Calculations on CaEuH2Cl2 [P4mm] with r2SCAN shifted to the HSE06 gap yield a computed onset above band gap of 0.10 eV, an onset of direct absorption at 10 per μm of 3.41 eV, a direct absorption at 589 nm of 0.00 per μm and an efficiency of an ideal solar cell 0.5 μm thick by direct absorption of 9.0 %. With r2SCAN, we obtain for Mg6GaSi [Amm2] a field gradient Vzz (Ga) of -7.08 ×10²¹ V/m², a field gradient's asymmetry (Ga) of 0.68, a quadrupole coupling size (Ga) of 29.3 MHz, a highest NQR line (Ga) of 15.7 MHz, a field gradient Vzz (Si) of -2.13 ×10²¹ V/m² and a field gradient's asymmetry (Si) of 1. Calculations on Li$_{2}$Ni$_{3}$SbO$_{8}$ [#148] with r2SCAN+U yield an effective density of valence states at 300 K of 5.1e+19 per cm³, a distance to the next valence band of its spin of 0.01 eV and a distance to the valence top of the other spin of 1.12 eV. Calculations on Ti$_{2}$Pd$_{2}$Co$_{2}$ZnAl [#115] with r2SCAN+rVV10 yield a density of states within about 0.2 eV of the Fermi level of 0.452 states/eV per atom. With r2SCAN+rVV10 shifted to the HSE06 gap, we obtain for OsO2F3 [Pc] a refractive index at 589 nm (nearly perpendicular to the bc plane) of 2.15, a refractive index at 589 nm (at 6° from c) of 2.28 and a refractive index at 589 nm (along b) of 2.31. With r2SCAN, we obtain for ZrCu2Al5 [I4/mmm] an absorption of a small sphere in water (400 to 700 nm) of 11 μm²/μm³ and an absorption of a small sphere in water (700 to 1350 nm) of 4.9 μm²/μm³. Calculations on Zr$_{2}$RuO$_{6}$ [#14] with r2SCAN yield a density of 6.09 g/cm³, an energy above competing phases of 143 meV/atom and a cohesive energy of 6.61 eV/atom. With HSE06, we obtain for interstitial Ru in amorphous HfO2 (remark: this method missed its lab check; a learned potential made the glass) a standard deviation over sites of the vertical level above valence band (charge +1 to 0) of 0.12 eV and a standard deviation over sites of the vertical level above valence band (charge 0 to +1) of 0.26 eV. With r2SCAN, we obtain for CsOsTeO6 [Imma] a formation energy of -1.3 eV per atom. Calculations on CsKHgF$_{6}$ [#156] with HSE06 yield a sizes of the largest moments within atomic spheres (Hg) of 0.59 μB and a sizes of the largest moments within atomic spheres (F) of 0.25 μB. Calculations on RaLa$_{9}$Ge$_{2}$S$_{8}$ [#129] with r2SCAN yield a shear modulus of 35 GPa and a Young's modulus of 90 GPa. Calculations on ScRhPtIn [#119] with r2SCAN yield a states at the Fermi level of 0.26 per eV per atom. With MACE-MPA-0 (machine-learned potential), we obtain for RbCrS$_{2}$ [#160] a highest zone-centre vibration of the computed cell of 308.7 cm⁻¹. With r2SCAN, we obtain for monoclinic ZnSiO$_{3}$ pyroxene a thermal expansion at 300 K (a) of 23.0 ppm/K, a thermal expansion at 300 K (b) of 17.7 ppm/K and a thermal expansion at 300 K (c) of 7.3 ppm/K. With r2SCAN + SOC, we obtain for CsZnScF$_{6}$ [#74] a valence spin splitting of 0.00 meV, a valence spin splitting coefficient α of 0.00 eV Å, a conduction spin splitting of 0.00 meV and a conduction spin splitting coefficient α of 0.00 eV Å. Calculations on Zr2Ir2FeCo [C2/m] with MACE-MPA-0 (machine-learned potential) yield an energy of mixing from ZrIrCo and ZrIrFe in the Imma structure of -4.620 meV/atom. With r2SCAN + SOC, we obtain for Cr$_{3}$SeI$_{6}$Br [#156] a spin magnetisation of 0.31 T. With r2SCAN, we obtain for Ge on La's site next to a vacancy of La in hexagonal La2O3 [P-3m1] (remark: the host may rearrange around Ge_La–v_La(-4); Ge_La–v_La(-4) may not be converged; Ge_La–v_La can rearrange into a lower defect) a metastable transition level above valence band (-3/-4) of 2.31 eV. With r2SCAN, we obtain for a dilute Al impurity in Cr$_{3}$PdN [#115] (remark: it replaces Cr; with a chemical potential of 0.0 eV for the replaced atom) a heat of solution from its element of -0.82 eV. Calculations on CoSi$_{2}$(001) contact to Si(001) with a seven-fold interface and germanium substituted for silicon there (impurity sheet density 1.69×10¹⁴ cm⁻²) with HSE06 (remark: an idealized interface; the same calculation in r2SCAN failed its lab check) yield a shift of the electron barrier (doped less clean) of 0.00 eV. With r2SCAN+rVV10, we obtain for Mo$_{2}$ReSSe$_{5}$ [#8] (-2.4% equibiaxial strain in (001)) a volume of 19 Å³ per atom. With r2SCAN, we obtain for Y17Mg11Pt8 [Pmmm] a computed band gap of 0.0 eV. Experimentally, undoped TeO3 (VF3-type rhombohedral (phase I, beta-TeO3), R-3c) has a band gap of 3.25 eV (powder). Calculations on Ir$_{Te}$ in beta-TeO$_{3}$ (1 out of 8) with evGW0@r2SCAN yield a computed widest gap near the Fermi level of 2.047 eV and a computed gap between filled and empty levels of 2.047 eV. With r2SCAN with HSE06 band edges, we obtain for a La_{Hg} center in Cu2HgSnSeS3 [No. 8] (optimal growth conditions for forming the defect) a formation energy with Fermi level at valence band top (charge +1) of 0.93 eV and a formation energy with Fermi level at valence band top (charge 0) of 1.55 eV.